a learned potential, harmonic, at constant volume, on a structure that the potential relaxed and DFT didn't gives ScGaAl2 (space group P4/mmm) a MLIP harmonic CV(298 K) of 90.8 J/(mol K).
a learned potential, harmonic, at constant volume, on a structure that the potential relaxed and DFT didn't predicts that KLiZnCl4 (space group I-4) has a MLIP harmonic CV(298 K) of 162.4 J/(mol K).
a learned potential, harmonic, at constant volume, on a structure that the potential relaxed and DFT didn't gives LiBF4 (space group Imma) a MLIP harmonic CV(298 K) of 102.0 J/(mol K).
PBEsol gives rock-salt RbI (space group Fm-3m) a mean linear expansion coefficient α at 300 K of 41.73 ppm/°C, a Grüneisen parameter at 300 K of 1.632, a constant-pressure heat capacity (Cp) at 300 K of 52.58 J/(mol K) and a standard entropy at 298.15 K of 118.20 J/(mol K). Experimentally, it has a linear thermal expansion coefficient of 39.2 10⁻⁶/K (283 K), a Grüneisen parameter of 1.51 (NaCl structure, 298 K, thermodynamic), a heat capacity of 52.5 J/(mol K) (300 K) and a standard entropy of 118 J/(mol K) (cubic, 298 K).
PET-OMat, anharmonic (SCPH), at 300 K, on a structure that the potential relaxed and DFT didn't gives LaAuSn (space group P6_3mc) (temperature: 300) a MLIP-based SCPH volume V at T = 300 K of 28.23 Å³/atom and a MLP-based SCPH phonon entropy Sph at 300 K of 142.2 J/(mol K).
r²SCAN, harmonic, at constant volume predicts that Hf2CoCuSn2 (space group P-4m2) (element: Sn) has a molar heat capacity at constant volume at 298 K (harmonic, r²SCAN) of 141.6 J/(mol K).
PET-OMAD-S (machine-learned potential) predicts that hexagonal niobium diboride (NbB2) (8 GPa) has a standard entropy at 298.15 K of 38.70 J/(mol K). In experiments on NbB2 (P6/mmm) at ambient pressure, the standard entropy is 37.7 J/(mol K) (298 K).
PET-OMAD-S (machine-learned potential) gives wurtzite aluminum phosphide (AlP) a standard entropy at 298.15 K of 43.92 J/(mol K). Experimentally, AlP (zincblende, F-43m) has a standard entropy of 47.3 J/(mol K) (298.15 K).
PBEsol predicts that magnesium metagermanate ilmenite (MgGeO3) has a mean linear expansion coefficient α at 300 K of 7.490 ppm/°C, a linear thermal expansion coefficient perpendicular to the c axis at 300 K of 6.679 ppm/°C, an αc at 300 K of 9.113 ppm/°C, a Grüneisen parameter at 300 K of 1.300, a constant-pressure heat capacity (Cp) at 300 K of 90.30 J/(mol K) and a standard entropy at 298.15 K of 71.20 J/(mol K). When it is measured, the linear thermal expansion coefficient is 7.77 10⁻⁶/K (333 K, X-ray powder diffraction) and the linear thermal expansion coefficient is 6.84 10⁻⁶/K (in the basal plane, 315 K, X-ray powder diffraction). When MgGeO3 (phase not stated) is measured, the standard entropy is 70.5 J/(mol K) (298 K).
PBEsol, harmonic, at constant volume predicts that LiCd2AlS4 (space group I-42m) has an isochoric heat capacity at T = 298 K from harmonic lattice dynamics (DFT-PBEsol) of 176.8 J/(mol K).
r²SCAN, harmonic, at constant volume gives silicon mononitride (SiN) (space group Cmc2_1) a molar heat capacity at constant volume at 298 K (harmonic, r²SCAN) of 28.4 J/(mol K).
PET-OMAD-S (machine-learned potential) gives AlB2-type scandium diboride (ScB2) (space group P6/mmm) a mean linear expansion coefficient α at 300 K of 5.473 ppm/°C, a Grüneisen parameter at 300 K of 1.044, a constant-pressure heat capacity (Cp) at 300 K of 49.32 J/(mol K) and a standard entropy at 298.15 K of 34.32 J/(mol K). In the lab, ScB2 (P6/mmm) shows a linear thermal expansion coefficient of 7.1 10⁻⁶/K (293 to 873 K, average over directions).